First-principles data

CaPd2Ga3 (space group P6/mmm, #191) / HSE06 / C33 194.3 GPa / C44 46.63 GPa / ν (Hill average) 0.296 / polycrystalline P-wave velocity 4.687 km s⁻¹ / transverse elastic wave velocity in the polycrystal 2.523 km s⁻¹ / elastic-constant Debye temperature TD 320.4 K
PbGe6Si (space group P3m1, #156) / PBEsol / C33 117.6 GPa / C44 28.66 GPa / ν (Hill average) 0.278 / polycrystalline P-wave velocity 4.225 km s⁻¹ / transverse elastic wave velocity in the polycrystal 2.345 km s⁻¹ / elastic-constant Debye temperature TD 268.2 K
antifluorite Mg2Sn (space group Fm-3m) / HSE06 / C33 86.5 GPa / C44 37.7 GPa / C66 37.7 GPa [experiment: C44 = 36.6 GPa (sound velocities)]
bcc Nb / optB88-vdW / C33 240 GPa
Rh4Zn3Sb (space group I4/mmm) / PBEsol / C33 292.5 GPa / C44 99.45 GPa / ν (Hill average) 0.312 / polycrystalline P-wave velocity 5.368 km s⁻¹ / transverse elastic wave velocity in the polycrystal 2.804 km s⁻¹ / elastic-constant Debye temperature TD 388.0 K
CoCN2 (space group P6_3/mmc, #194) / PBEsol / C33 592.5 GPa / C44 58.39 GPa / ν (Hill average) 0.332 / polycrystalline P-wave velocity 7.725 km s⁻¹ / transverse elastic wave velocity in the polycrystal 3.876 km s⁻¹ / elastic-constant Debye temperature TD 632.8 K
Hf2Mo3Pt (space group R-3m) / HSE06 / C33 356.4 GPa / C44 64.67 GPa / ν (Hill average) 0.355 / polycrystalline P-wave velocity 4.852 km s⁻¹ / transverse elastic wave velocity in the polycrystal 2.301 km s⁻¹ / elastic-constant Debye temperature TD 296.9 K
Ba2SrAlO (space group P4/mmm, #123) / r2SCAN / C33 64.55 GPa / C44 26.03 GPa / ν (Hill average) 0.252 / polycrystalline P-wave velocity 3.890 km s⁻¹ / transverse elastic wave velocity in the polycrystal 2.239 km s⁻¹ / elastic-constant Debye temperature TD 235.5 K
YAlO3 (space group Pnma, #62) / r2SCAN+D4 / C33 395 GPa / C44 149 GPa / C66 173 GPa
LiF (space group Fm-3m, #225) / B3LYP / C33 118 GPa / C44 66.2 GPa / C66 66.2 GPa [experiment: C44 = 63.64 GPa (NaCl type, single crystal, 298 K)]
TiPd6In (space group P4/mmm, #123) / PBEsol / C33 243.7 GPa / C44 98.41 GPa / ν (Hill average) 0.329 / polycrystalline P-wave velocity 5.063 km s⁻¹ / transverse elastic wave velocity in the polycrystal 2.556 km s⁻¹ / elastic-constant Debye temperature TD 345.6 K
ReB4 (space group P6_3/mmc, #194) / r2SCAN+D4 / C33 1074 GPa / C44 195 GPa / C66 242 GPa
Ta2CuCS2 (space group P3m1, #156) / HSE06 / C33 296.1 GPa / C44 60.25 GPa / ν (Hill average) 0.289 / polycrystalline P-wave velocity 5.331 km s⁻¹ / transverse elastic wave velocity in the polycrystal 2.902 km s⁻¹ / elastic-constant Debye temperature TD 394.4 K
skutterudite CoAs3 (space group Im-3, #204) / optB86b-vdW / C33 255 GPa / C44 79.2 GPa / C66 79.2 GPa
Ba3SrGa4Si4 (space group P-6m2) / HSE06 / C33 84.94 GPa / C44 39.13 GPa / maximum phonon frequency at Γ (simulation cell) 360.4 cm^-1 / SrGaSi–BaGaSi mixing energy (P-6m2 endmembers as reference) 5.923 meV/atom / ν (Hill average) 0.187 / polycrystalline P-wave velocity 4.851 km s⁻¹
B2PSb (space group I-42d) / r2SCAN / C33 261.9 GPa / C44 149.3 GPa / ν (Hill average) 0.142 / empirically estimated Vickers hardness 19.12 GPa / polycrystalline P-wave velocity 7.797 km s⁻¹ / transverse elastic wave velocity in the polycrystal 5.037 km s⁻¹
1T-VSe2 (space group P-3m1, #164) / PBE+D3 / C33 47.7 GPa / C44 24.2 GPa / C66 58.9 GPa
rocksalt NbC (space group Fm-3m, #225) / AM05 / C33 727 GPa / C44 177 GPa / C66 177 GPa [experiment: C44 = 150 GPa (rock salt, single crystal)]
Ca2NF (space group R-3m, #166) / PBEsol / C33 113.7 GPa / C44 34.91 GPa / ν (Hill average) 0.241 / polycrystalline P-wave velocity 6.559 km s⁻¹ / transverse elastic wave velocity in the polycrystal 3.831 km s⁻¹ / elastic-constant Debye temperature TD 512.3 K
Mg4Pd2GaAl (space group P-6m2) / PBEsol / C33 115.0 GPa / C44 45.98 GPa / ν (Hill average) 0.273 / polycrystalline P-wave velocity 5.405 km s⁻¹ / transverse elastic wave velocity in the polycrystal 3.022 km s⁻¹ / elastic-constant Debye temperature TD 383.7 K
geikielite (MgTiO3) (space group R-3, #148) / PBE / C33 255 GPa / C44 72.9 GPa / C66 90.1 GPa
beta-BeO / r2SCAN / C33 482.4 GPa / C44 138.9 GPa / ν (Hill average) 0.229 / polycrystalline P-wave velocity 11.62 km s⁻¹ / transverse elastic wave velocity in the polycrystal 6.894 km s⁻¹ / elastic-constant Debye temperature TD 1180 K [experiment: BeO (P63mc): Poisson's ratio = 0.26 (ceramic, 99.5% BeO); BeO (ZnO structure, P63mc): transverse speed of sound = 7.35 km/s (polycrystal); BeO (bromellite, P63mc): longitudinal speed of sound = 12.05 km/s (polycrystal, 298 K, ultrasonic interferometry); BeO (hexagonal, P63mc): Debye temperature = 1260 K]
MgScGa (space group P-62m, #189) / PBEsol / C33 122.6 GPa / C44 70.83 GPa / ν (Hill average) 0.193 / polycrystalline P-wave velocity 5.982 km s⁻¹ / transverse elastic wave velocity in the polycrystal 3.691 km s⁻¹ / elastic-constant Debye temperature TD 450.3 K
Mg2RhAl3 (space group R-3m), at 10 GPa / r2SCAN / C33 304.2 GPa / C44 90.90 GPa / ν (Hill average) 0.245 / polycrystalline P-wave velocity 7.808 km s⁻¹ / transverse elastic wave velocity in the polycrystal 4.539 km s⁻¹ / elastic-constant Debye temperature TD 604.0 K